{"formula": "MgGeN₂ (magnesium germanium nitride)", "sg": "R-3m, No. 166", "xc": "PBE", "volume per atom [Å³/atom]": 9.7}
{"formula": "LaF₃ (lanthanum trifluoride)", "sg": "R-3c, No. 167", "xc": "r2SCAN", "volume per atom [Å³/atom]": 14.1, "experiment": "LaF3 (P-3c1): volume 13.69 Å³/atom (diffraction)"}
{"formula": "Cs₂RbGdCl₆", "sg": "Fm-3m, No. 225", "xc": "HSE06", "calculated band-gap energy [eV]": 6.29}
{"formula": "MoAlN2", "sg": "P3m1", "xc": "PET-OMat-S (machine-learned potential)", "remark": "without LO-TO splitting", "highest phonon wavenumber at q = 0 (without LO–TO splitting) [cm-1]": 868}
{"formula": "MnBi₂Se₂Te₂", "sg": "R-3m, No. 166", "case": "two-dimensional structure, 2-layer stack", "xc": "CHGNet 0.3.0+D3(BJ) (machine-learned potential)", "cleaving energy [J m⁻²]": 0.35}
{"formula": "Mg₆Zn₅In", "sg": "Imm2, No. 44", "xc": "PBE", "ΔH_f [eV atom⁻¹]": -0.03}
{"formula": "NaInF₂", "sg": "R-3m, No. 166", "xc": "LDA", "remark": "doubtful: it includes the strain energy of another functional's geometry", "ΔH_f [eV atom⁻¹]": -2.27}
{"formula": "ilmenite-type MnNiO₃", "xc": "PBEsol+U", "highest spin magnetic moment among all atomic sites [μB]": 2.919, "experiment": "ordered moment 2.2 μB (for Mn, neutron diffraction)"}
{"formula": "ordered Ta₀.₂₅Nb₀.₇₅", "sg": "P4/mmm, No. 123", "xc": "PET-OMat-S (machine-learned potential)", "frequency of the lowest Γ-point optical mode (negative values denote imaginary frequencies) [cm-1]": 89.80}
{"formula": "AlSbO4", "sg": "Cmmm", "xc": "r2SCAN", "ρ [g/cc]": 5.77, "signed distance to the hull of all other phases (positive above) [meV per atom]": 7, "cohesive energy per atom [eV atom⁻¹]": 5.22}
{"formula": "CuAl2-type chromium diantimonide", "sg": "I4/mcm, No. 140", "case": "FM spin arrangement", "xc": "LDA", "calculated band-gap energy [eV]": 0.00, "experiment": "CrSb2 (Pnnm): band gap 0.1 eV (single crystal, activated resistivity)"}
{"formula": "Rb4I3F", "sg": "Pm-3m", "xc": "WC", "remark": "doubtful", "hole effective mass (harmonic mean over directions) [m0]": 7.686}